{"formula": "U2N3", "sg": "P-3m1", "case": "(10-11) surface, 8.3 Å film", "xc": "DFT-LDA", "DOS near E_F (about ±0.2 eV) [states/eV per atom]": 1.673, "spin polarisation of the electronic states near the Fermi level [%]": 61.79, "largest local spin magnetic moment μ_spin [μ_B]": 1.591}
{"formula": "Hf2V3Fe", "sg": "No. 194", "case": "(10-10) surface, thickness t = 8.9 Å", "xc": "r²SCAN", "DOS near E_F (about ±0.2 eV) [states/eV per atom]": 1.123}
{"formula": "Nb3Cu2", "sg": "I4/mmm", "case": "(110) surface, 9.2 Å film", "xc": "r²SCAN", "DOS near E_F (about ±0.2 eV) [states/eV per atom]": 0.747}
{"formula": "LuO3", "sg": "No. 63", "case": "under biaxial strain of +2% in the (001) plane", "xc": "GGA-PBEsol", "DOS near E_F (about ±0.2 eV) [states/eV per atom]": 1.142, "E(ε) − E(0) [meV per atom]": 3.820, "mean in-plane normal stress in the tension-positive convention [GPa]": 2.719}
{"formula": "ScAg5", "sg": "F-43m", "xc": "GGA-PBEsol", "DOS near E_F (about ±0.2 eV) [states/eV per atom]": 0.608, "G_VRH [GPa]": 33.32, "Young's modulus E in the Hill approximation [GPa]": 90.59, "C11 [GPa]": 142.7, "C12 [GPa]": 89.88, "C44 [GPa]": 38.93}
{"formula": "Fe4MnPd3", "sg": "No. 123", "xc": "r²SCAN", "DOS near E_F (about ±0.2 eV) [states/eV per atom]": 0.567, "spin polarisation of the electronic states near the Fermi level [%]": -53.98, "largest local spin magnetic moment μ_spin [μ_B]": 3.568}
{"formula": "ScTaTi2P2", "sg": "I4mm", "xc": "WC", "DOS near E_F (about ±0.2 eV) [states/eV per atom]": 0.507}
{"formula": "Co2AlSi2", "sg": "P-3m1", "case": "+3.38% shear strain between [1-100] and [11-20]", "xc": "LAK", "DOS near E_F (about ±0.2 eV) [states/eV per atom]": 0.294}
{"formula": "Ir2Ni", "sg": "P-3m1", "case": "+2% uniaxial strain along [11-20]", "xc": "r2SCAN+SOC", "DOS near E_F (about ±0.2 eV) [states/eV per atom]": 1.121, "largest local spin magnetic moment μ_spin [μ_B]": 0.507, "largest magnitude of the atomic orbital moment μ_L [μ_B]": 0.017}
{"formula": "L10 CoPt", "sg": "No. 123", "xc": "rSCAN", "DOS near E_F (about ±0.2 eV) [states/eV per atom]": 0.760, "average Fermi velocity [10⁵ m/s]": 4.593, "spin polarisation of the electronic states near the Fermi level [%]": -60.44, "largest local spin magnetic moment μ_spin [μ_B]": 2.158, "experiment": "ordered moment = 1.7 μB (for Co, on a powder)"}
{"formula": "CdPtSn2O6", "sg": "Cmmm", "case": "at 1.5 GPa", "xc": "r²SCAN", "DOS near E_F (about ±0.2 eV) [states/eV per atom]": 0.060}
{"formula": "Mg5Cu4Zn", "sg": "P4/mmm", "case": "(101) surface, 9.2 Å film", "xc": "WC", "DOS near E_F (about ±0.2 eV) [states/eV per atom]": 0.360}
{"formula": "Ti2CAs", "sg": "No. 160", "xc": "r²SCAN", "DOS near E_F (about ±0.2 eV) [states/eV per atom]": 0.632, "average Fermi velocity [10⁵ m/s]": 3.733, "intraband plasma frequency ω_p (isotropic average) [eV]": 4.555, "in-plane Drude plasma frequency [eV]": 4.319, "Drude ħω_p (c-axis component) [eV]": 4.992, "orientation-averaged ρλ product [10⁻¹⁶ Ω m²]": 10.02}
{"formula": "NbW4Mo", "sg": "C2/m", "xc": "r²SCAN", "DOS near E_F (about ±0.2 eV) [states/eV per atom]": 0.377}
{"formula": "LuGa2Al2", "sg": "No. 139", "case": "under biaxial strain of -1% in the (001) plane", "xc": "r²SCAN", "remark": "doubtful", "DOS near E_F (about ±0.2 eV) [states/eV per atom]": 0.351}
{"formula": "GaPbS", "sg": "No. 166", "xc": "r2SCAN+rVV10", "DOS near E_F (about ±0.2 eV) [states/eV per atom]": 0.571}
{"formula": "Zr3Nb3Ir2", "sg": "R32", "case": "on the lattice of Ti3Nb3Ir2", "xc": "HSE", "DOS near E_F (about ±0.2 eV) [states/eV per atom]": 0.531}
{"formula": "L12 TiIr3", "case": "under biaxial strain of -2% in the (111) plane", "xc": "r²SCAN", "DOS near E_F (about ±0.2 eV) [states/eV per atom]": 0.618, "average Fermi velocity [10⁵ m/s]": 5.138, "E(ε) − E(0) [meV per atom]": 28.27, "mean in-plane normal stress in the tension-positive convention [GPa]": -16.66}
{"formula": "Cd4Pd2GaAl", "sg": "No. 187", "case": "under biaxial strain of +2.4% in the (0001) plane", "xc": "r2SCAN-L", "DOS near E_F (about ±0.2 eV) [states/eV per atom]": 0.261, "mean in-plane normal stress in the tension-positive convention [GPa]": 4.264}
{"formula": "TiIrRhAl", "sg": "No. 119", "case": "cell parameters taken from TiIrRhGa", "xc": "GGA-PBEsol", "DOS near E_F (about ±0.2 eV) [states/eV per atom]": 0.262, "average Fermi velocity [10⁵ m/s]": 6.637}
{"formula": "HfTiNS", "sg": "No. 164", "xc": "HSE", "DOS near E_F (about ±0.2 eV) [states/eV per atom]": 0.333}
{"formula": "AuSnSb", "sg": "No. 156", "case": "6 GPa", "xc": "vdW-DF-cx", "DOS near E_F (about ±0.2 eV) [states/eV per atom]": 0.416, "average Fermi velocity [10⁵ m/s]": 11.67}
{"formula": "SrRuGa", "sg": "No. 129", "case": "(101) surface, thickness t = 3.8 Å", "xc": "GGA-PBEsol", "DOS near E_F (about ±0.2 eV) [states/eV per atom]": 0.608}
{"formula": "TiOs2Sn", "sg": "No. 225", "case": "cell parameters taken from TiOs2Ge", "xc": "GGA-PBEsol", "DOS near E_F (about ±0.2 eV) [states/eV per atom]": 0.071}
{"formula": "Pt5Au", "sg": "No. 123", "xc": "GGA-PBEsol", "DOS near E_F (about ±0.2 eV) [states/eV per atom]": 1.489}
{"formula": "Sn4SiGe3", "sg": "R3m", "xc": "HSE", "DOS near E_F (about ±0.2 eV) [states/eV per atom]": 0.049}
{"formula": "Ti3Cu4", "sg": "No. 139", "xc": "BLYP", "DOS near E_F (about ±0.2 eV) [states/eV per atom]": 0.526, "spin polarisation of the electronic states near the Fermi level [%]": 1.20, "largest local spin magnetic moment μ_spin [μ_B]": 0.333, "experiment": "ordered moment = 0.17 μB (single crystal, for Ti, 5 K, single-crystal neutron diffraction)"}
{"formula": "MgCu2Zn", "sg": "P4/mmm", "xc": "HSE", "DOS near E_F (about ±0.2 eV) [states/eV per atom]": 0.217}
{"formula": "PdPtNi6", "sg": "No. 187", "case": "ferromagnetic (0001) planes stacked antiferromagnetically", "xc": "r²SCAN", "DOS near E_F (about ±0.2 eV) [states/eV per atom]": 1.953, "spin polarisation of the electronic states near the Fermi level [%]": -9.38, "largest local spin magnetic moment μ_spin [μ_B]": 0.713}
{"formula": "Fe5BiSe4", "sg": "Immm", "xc": "GGA-PBEsol", "remark": "not the ground state; doubtful: it relaxed to a cell whose proportions differ from the given one's by over 8%", "DOS near E_F (about ±0.2 eV) [states/eV per atom]": 1.454, "spin polarisation of the electronic states near the Fermi level [%]": -68.81, "largest local spin magnetic moment μ_spin [μ_B]": 2.832}
{"formula": "Ta3Ir2PdGaAlIn", "sg": "No. 6", "xc": "SCAN", "DOS near E_F (about ±0.2 eV) [states/eV per atom]": 0.450}
{"formula": "NiBiTe", "sg": "No. 156", "xc": "r²SCAN", "DOS near E_F (about ±0.2 eV) [states/eV per atom]": 0.393, "average Fermi velocity [10⁵ m/s]": 7.546}